DFT results

| Compound | Space group | System | lab value | Method | Remark | Result |
|---|---|---|---|---|---|---|
| tetragonal Ti5Te4(110) with a β-MoTe2(001) overlayer | - | - | - | r2SCAN+rVV10 | - | work of separation 0.39 J/m²; shortest distance across 3.07 Å; contact potential 0.87 eV |
| ThRhAl | P-62m | - | - | r2SCAN | - | width of hyperbolic range 0.00 eV; mean interband ε2 from 800 to 2500 nm 44 |
| LiTbS2 | R-3m | - | - | r2SCAN | - | field gradient Vzz (Li) 0.022 ×10²¹ V/m²; field gradient's asymmetry (Li) 0.00; quadrupole coupling size (Li) 0.021 MHz; highest NQR line (Li) 0.011 MHz; field gradient Vzz (S) -0.29 ×10²¹ V/m²; field gradient's asymmetry (S) 0.00 |
| RbSbB2O6 | Pmn21 | - | - | r2SCAN | - | powder d 0.98 pm/V; largest d with pump and harmonic polarised alike 1.54 pm/V; Miller ratio 0.173 pm/V |
| Na8SnP4 | Fd-3m | 119Sn Mössbauer spectrum | - | r2SCAN | - | isomer shift against CaSnO3 or SnO2 (Sn) 1.54 mm/s; quadrupole splitting (Sn) 0.00 mm/s |
| LaSc3S4 | Pm-3m | -0.75% biaxial strain in the (001) plane | - | SCAN+rVV10 | - | volume 19.6 Å³ per atom |
| MgLa2GeO6 | R-3 | +3% uniaxial strain along [11-20] | - | HSE06 | - | calculated band gap 5.90 eV |
| Sc3Mg3PtSi2 | P-62m | - | - | r2SCAN | - | reflectance (450 nm) 54 %; reflectance (550 nm) 49 %; reflectance (633 nm) 48 %; reflectance (650 nm) 51 % |
| CoSb3 skutterudite | - | - | Debye temperature 307 K (skutterudite) | r2SCAN | - | highest phonon frequency 282 cm-1; highest longitudinal phonon frequency at gamma 282 cm-1; mean phonon frequency 161 cm-1; Debye temperature of the mean phonon frequency 309 K; widest phonon gap 42 cm-1; zero point energy 29.9 meV/atom |
| TbIr2P | P2_1/c | spin-paired calculation | - | r2SCAN | - | density 13.96 g/cm³; states at Fermi level 0.495 per eV per atom |
| Rb3PbMn2F9 | P-3m1 | - | - | r2SCAN+U | - | volume 17.3 Å³ per atom |
| scheelite-type BaWO4 | I41/a | - | - | GW (G0W0 from r2SCAN) | - | calculated least direct gap 7.42 eV; quasiparticle weight at valence top 0.77; quasiparticle weight at conduction bottom 0.82; calculated band gap with spin-orbit coupling 7.29 eV; calculated least direct gap with spin-orbit coupling 7.37 eV |
| AuSnSb | P3m1 | - | - | HSE06 | - | lowest optical phonon at the zone centre (negative if imaginary) 84.40 cm⁻¹ |
| FeGeSi30 | P1 | - | - | r2SCAN | - | field gradient Vzz (Fe) 0.46 ×10²¹ V/m²; field gradient's asymmetry (Fe) 0.78; field gradient Vzz (Ge) 1.60 ×10²¹ V/m²; field gradient's asymmetry (Ge) 0.54; quadrupole coupling size (Ge) 7.56 MHz; highest NQR line (Ge) 1.23 MHz |
| Na6PdCl8 | Fm-3m | - | - | HSE06 | - | calculated band gap 2.59 eV |
| Pt2ZnIn | I4/mmm | - | - | r2SCAN | - | wavelength (dip in reflectance) 540 nm; reflectance (dip in reflectance) 41 % |
| rhombohedral Bi2Te3 | R-3m | Bi-on-Te antisite (BiTe), Wyckoff position 6c at (0, 0, 0.21), growth conditions giving the defect its lowest formation energy | - | r2SCAN+rVV10 with HSE06 band edges | - | formation energy with Fermi level in mid gap 0.27 eV |
| loellingite FeAs2 | - | - | - | r2SCAN | - | net moment 0.00 μB per atom |
| Gd4Cr4O11 | P1 | - | - | r2SCAN | - | Curie Weiss temperature -128 K |
| Zr3Pd4As4 | Pm | - | - | r2SCAN + spin-orbit coupling | The undoped crystal's own electrons and holes change the coefficient by 10 μV/K or more up to 10²⁰ per cm³ at 300 K, up to 10²¹ at 600 K and up to 10²¹ at 900 K, and the second set's often at heavier doping and lower temperature too. Those values, of which some even have their sign reversed, hang on the overlap, and on giving electrons and holes the same relaxation time. r2SCAN can close a real gap. HSE06 gives these bands no gap | undoped conductivity over relaxation time (best conducting, 300 K) 27 ×10¹⁸ per Ω m s; undoped conductivity over relaxation time (best conducting, 600 K) 29 ×10¹⁸ per Ω m s; undoped conductivity over relaxation time (best conducting, 900 K) 31 ×10¹⁸ per Ω m s; undoped conductivity over relaxation time (second, 300 K) 25 ×10¹⁸ per Ω m s; undoped conductivity over relaxation time (second, 600 K) 27 ×10¹⁸ per Ω m s; undoped conductivity over relaxation time (second, 900 K) 30 ×10¹⁸ per Ω m s |
| Zr2FePd | Fm-3m | - | - | r2SCAN | - | density 8.06 g/cm³; energy above competing phases 143 meV/atom; cohesive energy 5.32 eV/atom; states at Fermi level 1.04 per eV per atom |
| Rh5Zn4In | P4/mmm | - | - | r2SCAN | - | plasma frequency 6.16 eV; rms Fermi velocity 7.20 ×10⁵ m/s; resistivity times mean free path 9.78 ×10⁻¹⁶ Ω m²; lowest plasma frequency 5.26 eV; highest plasma frequency 6.56 eV; resistivity times mean free path along best axis 8.50 ×10⁻¹⁶ Ω m² |
| BeZnAsI | Pna2_1 | - | - | r2SCAN+rVV10 | - | density 4.78 g/cm³; energy above competing phases 52 meV/atom; cohesive energy 2.85 eV/atom |
| rhombohedral SrCN2(11-20) with a cubic ZnTe(110) overlayer | - | - | - | r2SCAN+rVV10 | - | work of separation 0.681 J/m²; shortest distance across 2.02 Å; interface dipole 2.06 eV |
| LuMn2Sn2 | I4/mmm | - | - | SCAN+rVV10 | not the ground state; doubtful: it includes the strain energy of another functional's geometry | energy of formation -0.23 eV per atom |
| CsKCa2Sb2 | P4mm | - | - | HSE06 | - | calculated least direct gap 2.14 eV; calculated band gap with spin-orbit coupling 2.04 eV; calculated least direct gap with spin-orbit coupling 2.08 eV |
| TaIr | Cmcm | - | - | MACE-MPA-0 (machine-learned potential) | - | lowest optical phonon at the zone centre (negative if imaginary) 74.85 cm⁻¹ |
| AgAsTeO6 | P-31c | - | - | r2SCAN | - | rms displacement along one axis at 298 K (Ag) 0.124 Å; rms displacement along one axis at 298 K (As) 0.078 Å; rms displacement along one axis at 298 K (Te) 0.077 Å; rms displacement along one axis at 298 K (O) 0.093 Å |
| AlO | Imm2 | - | - | HSE12s | - | calculated band gap 3.07 eV |
| Mg2VN3 | Cmc21 | Si on V's site | - | HSE06 | - | transition level above valence band (0/-1) 0.67 eV; transition level below conduction band (0/-1) 2.39 eV |
| tetragonal scheelite BiVO4 | I41/a | - | BiVO4 (Pbcn): volume 13.44 Å³/atom (diffraction) | r2SCAN+U | - | volume 12.7 Å³ per atom |
| CaAlNbO5 | C2/c | - | - | r2SCAN | - | field gradient Vzz (Ca) 5.68 ×10²¹ V/m²; field gradient's asymmetry (Ca) 0.28; quadrupole coupling size (Ca) 5.60 MHz; highest NQR line (Ca) 1.19 MHz; field gradient Vzz (Al) 0.93 ×10²¹ V/m²; field gradient's asymmetry (Al) 0.64 |